First-principles data

gamma-tungstia, point defect V<sub>W</sub>, site 4e at 0.47 0.53 0.72
functional: r2SCAN with HSE06 band edges
transition level above valence band (-1/-2): 1.88 eV
transition level below conduction band (-1/-2): 1.02 eV
transition level above valence band (-2/-6): 2.11 eV
transition level below conduction band (-2/-6): 0.79 eV

monoclinic diarsenic tritelluride, point defect V<sub>As</sub>, site 4i at 0.12 0 0.44, in the growth that favours it most
functional: r2SCAN+rVV10 with HSE06 band edges
remark: From another starting structure this defect rearranged the whole cell, so a lower form exists, its energies are upper limits, and its levels may be wrong
formation energy with Fermi level at valence band top (charge +3): 0.57 eV
formation energy with Fermi level at valence band top (charge +1): 0.46 eV
formation energy with Fermi level at valence band top (charge -1): 1.44 eV
formation energy with Fermi level at valence band top (charge -2): 1.87 eV
formation energy with Fermi level at valence band top (charge -3): 2.05 eV

ZnRh<sub>5</sub>Ca<sub>2</sub>B<sub>2</sub> (space group No. 127)
functional: DFT (r2SCAN)
nearest neighbours (Rh–B): 2.18 Å
nearest neighbours (Rh–Zn): 2.68 Å
nearest neighbours (Ca–B): 2.71 Å

HfSrBa₃O₆ (space group R-3c)
functional: PBEsol ΔSCF, scaled to measurement
estimated energy of Ce³⁺'s lowest 4f-5d absorption: 2.17 eV

ordered Ba₀.₅Sr₀.₅CuSeF (space group P4mm, #99)
functional: r2SCAN + SOC
undoped Seebeck coefficient (a, 900 K): -520 μV/K
undoped Seebeck coefficient (c, 900 K): -1075 μV/K

A15 GaMo<sub>3</sub>
functional: DFT (r2SCAN)
phonon-limited resistivity at 300 K: 26.0 μΩ cm

Rb<sub>2</sub>CdSe<sub>2</sub>O<sub>6</sub> (space group No. 166), point defect Cd<sub>i</sub>
functional: hybrid DFT (HSE06)
remark: further charges may be stable
transition level above valence band (+2/0): 2.70 eV
transition level below conduction band (+2/0): 2.74 eV

zinc-blende ZnS, vacancy-mediated aluminum diffusion on the zinc sublattice, -1 charge state
functional: hybrid DFT (HSE06)
migration barrier (in all three dimensions): 1.51 eV
top of the highest hop in which the guest moves: 1.51 eV

baddeleyite-type hafnium(IV) oxide, nearest-neighbor Sn<sub>Hf</sub>–F<sub>i</sub> pair
functional: hybrid DFT (HSE06)
remark: Sn_Hf–F_i can rearrange into a lower defect; F_i can rearrange into a lower defect
binding energy (positive if they attract) (Sn_Hf(0) + F_i(-1) → Sn_Hf–F_i(-1)): 0.06 eV
binding energy (positive if they attract) (Sn_Hf(-2) + F_i(-1) → Sn_Hf–F_i(-3)): 0.12 eV

Mn5ZnGa4 (space group P4/mmm), Ge substituting for Ga (site 1 of 2), 5% Ge
functional: DFT-PBEsol
lattice constant a: 2.676 Å
lattice constant c: 17.75 Å
mean distance from the doped site to its 12 nearest neighbours: 2.624 Å
change in volume per atom: 0.130 %

BaCaMgSbP (space group Cmc21), at 600 K
functional: r2SCAN+rVV10
frequency below which heat is carried in 100 nm grains (50%): 48 cm-1
frequency below which heat is carried in 100 nm grains (90%): 171 cm-1

Bi<sub>2</sub>Rb<sub>3</sub>Br<sub>9</sub> (space group No. 14)
functional: r2SCAN + SOC
valence spin splitting: 0.00 meV
valence spin splitting coefficient α: 0.00 eV Å
conduction spin splitting: 0.00 meV
conduction spin splitting coefficient α: 0.00 eV Å

Pd<sub>9</sub>Mn<sub>2</sub>Nb (space group No. 123)
functional: DFT (r2SCAN)
remark: the magnetic order is undecided
magnetic moment: 0.00 μB per atom

Zn<sub>4</sub>CuMg<sub>5</sub> (space group No. 123)
functional: DFT (r2SCAN)
shear modulus: 25.2 GPa
Young's modulus: 66.5 GPa
Poisson ratio: 0.32
density: 4.39 g/cm³
hydrostatic bulk modulus: 60.9 GPa
universal anisotropy index: 7.7

FePO<sub>4</sub>F (space group No. 15)
functional: r2SCAN+U
log moment slope with log volume: 1.11
hydrostatic bulk modulus: 14.9 GPa

Y5Pd2Zn (space group I4/mcm)
functional: DFT (r2SCAN)
volume: 25.1 Å³ per atom

film of hexagonal TaB<sub>2</sub>(0001) on L12 VRh<sub>3</sub>(111)
functional: r2SCAN+rVV10
work of separation: 5.86 J/m²
shortest distance across: 2.48 Å
contact potential: -0.251 eV

AlScCl<sub>6</sub> (space group No. 5)
functional: TASK
theoretical smallest direct gap: 4.961 eV

Mn<sub>8</sub>WNb<sub>3</sub> (space group No. 156)
functional: DFT (r2SCAN)
log moment slope with log volume: 1.68
hydrostatic bulk modulus: 119 GPa

C<sub>10</sub>H<sub>8</sub>CdCl<sub>2</sub>N<sub>2</sub> (space group No. 15)
functional: r2SCAN + SOC
valence spin splitting: 0.00 meV
valence spin splitting coefficient α: 0.00 eV Å
conduction spin splitting: 0.00 meV
conduction spin splitting coefficient α: 0.00 eV Å

Pb<sub>2</sub>TaCGe<sub>2</sub> (space group No. 119)
functional: DFT (r2SCAN)
lowest optical phonon at the zone centre (negative if imaginary): -45.55 cm⁻¹

K<sub>2</sub>Mn<sub>2</sub>P<sub>2</sub>O<sub>7</sub>F<sub>2</sub> (space group No. 60)
functional: r2SCAN+U
distance to the next valence band of its spin: 0.00 eV

Cu2MnIn (space group Fm-3m), (100) surface, ending in half a plane of Cu over MnIn
functional: DFT (r2SCAN)
moment within spheres of topmost atoms (Mn): 3.98 μB

Nb<sub>2</sub>ZrZnO<sub>8</sub> (space group No. 3), point defect Al<sub>Zn</sub>
functional: r2SCAN with HSE06 band edges
remark: further charges may be stable
transition level above valence band (+1/0): 4.11 eV

interface between a-ZrO<sub>1.71</sub>N<sub>0.19</sub> and SiGe<sub>3</sub>
functional: dielectric-dependent PBE0
remark: a learned potential made the glass; this method failed its lab check
theoretical insulator gap: 4.738 eV

CuPt<sub>7</sub>Ca<sub>2</sub>P<sub>3</sub> (space group No. 119)
functional: DFT (r2SCAN)
states at Fermi level with spin-orbit coupling: 0.35 per eV per atom
cohesive energy with spin-orbit coupling: 4.99 eV/atom

RuCo<sub>2</sub>Sc<sub>4</sub> (space group No. 166)
functional: DFT (r2SCAN)
remark: With all its spins parallel, the crystal lies 3.9 meV per spin above this order in r2SCAN, which is far less than in the model. So its spins don't follow the model, and none of these values can be relied on
Curie Weiss temperature: -73 K

PtPdSe4 (space group C2/m)
functional: rVV10
volume: 21.4 Å³ per atom

CsTcP<sub>2</sub>O<sub>8</sub> (space group No. 148)
functional: DFT (r2SCAN)
states at the Fermi level: 0.17 per eV per atom

CuAu-ordered Ga<sub>2</sub>AsP (space group No. 115), Ga 2p core level, reference: gallium, in space group 64
functional: DFT (r2SCAN)
binding energy from the valence band top: 1116.59 eV
binding energy shift: 0.19 eV
initial state part of the shift: -0.42 eV
screening part of the shift: 0.61 eV

SnZn<sub>2</sub>SiAs<sub>4</sub> (space group No. 121), holes
functional: HSE06 + SOC
Seebeck coefficient at 300 K (doping 1e+18 per cm³): 378 μV/K
Seebeck coefficient at 300 K (doping 1e+19 per cm³): 217 μV/K
Seebeck coefficient at 300 K (doping 1e+20 per cm³): 105 μV/K
Seebeck coefficient at 300 K (doping 1e+21 per cm³): 39 μV/K

AlN (aluminium nitride), point defect Sc<sub>Al</sub>
functional: DD-RSH-CAM
zero phonon line (electron capture at charge +1): 6.06 eV
relaxation energy (electron capture at charge +1): 0.86 eV
mean phonon energy (electron capture at charge +1): 75 meV
lower bound on the Huang Rhys factor (electron capture at charge +1): 11.4
classical barrier to nonradiative capture (electron capture at charge +1): 7.89 eV
emission peak if radiative (electron capture at charge +1): 5.20 eV